Computed values

Nb4Co4Si7 [I4/mmm] by DFT (r2SCAN) => g(EF) 0.50 per eV per atom
Al2GaP2As [Imm2], (010) surface, 3.9 Å film by DFT (PBEsol) => VBM depth below vacuum 5.63 eV
Mg6 Sc2 Y1 [P6/mmm, hexagonal] by DFT (r2SCAN) => g(EF) 0.76 per eV per atom
C10H24GaN3 [P-1, triclinic] by hybrid DFT (HSE06) => calculated E_gap 5.55 eV
Sn1 Ti2 W1 [P4/mmm, tetragonal] by DFT (r2SCAN) => average imaginary part of the interband relative permittivity (800–2500 nm) 29
Zr2SnC MAX phase [P63/mmc, hexagonal] by HSEsol => G_iso 93.9 GPa, E_iso 232 GPa, isotropic Poisson's ratio 0.235, stiffness matrix element C11 260 GPa, stiffness matrix element C12 71.1 GPa, stiffness matrix element C13 99.6 GPa [experiment: Young's modulus 178 GPa]
Bi1 Ca4 O1 Pt1 [I4mm, tetragonal], V_Bi^0 defect, 35-atom host supercell by r2SCAN+D3(BJ) => electronic DOS in a window of about ±0.4 eV centered on the Fermi energy 0.344 states/eV per atom
Cu2TiTe3 [C2/m], N on Te's site, site 4i at 0.09 0 0.83 by hybrid DFT (HSE06) => acceptor ionization energy (0/-1) 0.01 eV, Ec − ε(0/-1) 0.38 eV